UPt2In in #139, +2% isotropic strain within the (001) plane | DFT (PBEsol) | atomic volume: 19.4 Å3/atom
K3CuNi2F9 in C2/m | r2SCAN+U | atomic volume: 13.0 Å3/atom
Ni4Be4P in #160 | DFT (PBEsol) | atomic volume: 9.5 Å3/atom
Ti4NbMn in C2/m | r2SCAN meta-GGA | atomic volume: 15.9 Å3/atom
Zr2Be2Hg in #65 | r2SCAN meta-GGA | atomic volume: 16.4 Å3/atom
TiTaFeCo in #216 | r2SCAN meta-GGA | atomic volume: 13.8 Å3/atom
alpha-MoB, +0.8% isotropic strain within the (100) plane | r2SCAN meta-GGA | atomic volume: 10.4 Å3/atom; vs experiment: unstrained MoB (I41/amd): volume 10.23 Å³/atom (diffraction)
Ba2CoB6O12 in #148 | r2SCAN+U | atomic volume: 11.5 Å3/atom; vs experiment: volume 11.51 Å³/atom (diffraction)
scheelite-type CaMoO4 | r2SCAN0 | atomic volume: 12.8 Å3/atom; vs experiment: volume 12.98 Å³/atom (diffraction)
RuRhInSb4 in P-1 | r2SCAN+rVV10 | atomic volume: 23.4 Å3/atom
W2MoC3 in Cm | PET-OMat-S (machine-learned potential) | atomic volume: 10.5 Å3/atom
LiBiUS4 in #74 | r2SCAN+rVV10 | atomic volume: 25.8 Å3/atom
ordered Hf0.5Zr1.5Ag in #99 | vdW-DF-cx | atomic volume: 20.5 Å3/atom
In4AlPAs4 in #160, -3% strain applied along the [11-20] axis | DFT (PBEsol) | atomic volume: 26.1 Å3/atom
SbS in #216 | DFT-LDA | atomic volume: 30.3 Å3/atom
Ra3Y2Cu2PtO10 in #12 | r2SCAN meta-GGA | atomic volume: 14.9 Å3/atom
Hf4N3 in #12 | r2SCAN+D3(BJ)-ATM | atomic volume: 13.1 Å3/atom
CoAsO4 in #12 | rVV10 | atomic volume: 10.7 Å3/atom
CrAl15Sb12As4 in R3m | HSEsol | atomic volume: 27.2 Å3/atom
Pt2ZnCu5 in #139 | r2SCAN+SOC | atomic volume: 12.7 Å3/atom
BiSbS3 in #62 | HSE06+D3 | atomic volume: 23.3 Å3/atom
CaAl2Ge2O8 in #147 | r2SCAN meta-GGA | atomic volume: 13.7 Å3/atom
ordered In0.75Ga0.25S in #8 | r2SCAN+D3(BJ) | atomic volume: 25.1 Å3/atom
La2HfIr4Si3 in #115 | r2SCAN meta-GGA | atomic volume: 18.6 Å3/atom
NaLuTe2 in #194 | MACE-MPA-0 (machine-learned potential) | atomic volume: 31.8 Å3/atom
TlTaS2 in P63/mmc | r2SCAN+rVV10 | atomic volume: 20.7 Å3/atom
ThB4C2 in I4/mmm, no spin | r2SCAN meta-GGA | atomic volume: 8.7 Å3/atom
InGaAl4Sb2As4 in #12 | DFT (PBEsol) | atomic volume: 20.8 Å3/atom
BaFeF5 in C2/c | r2SCAN+U | atomic volume: 15.1 Å3/atom; vs experiment: BaFeF5 (P21/c): volume 15.30 Å³/atom (diffraction)
Ba2Si3O8 in #4, -1.5% isotropic strain within the (001) plane | PET-OMAD-S (machine-learned potential) | atomic volume: 15.3 Å3/atom; vs experiment: unstrained Ba2Si3O8 (P21): volume 15.67 Å³/atom (diffraction)
Pd4Pt2Ge3 in #38 | DFT-LDA | atomic volume: 14.7 Å3/atom
Y3Sc2GaN6 in #12 | HSE06 hybrid DFT | atomic volume: 12.7 Å3/atom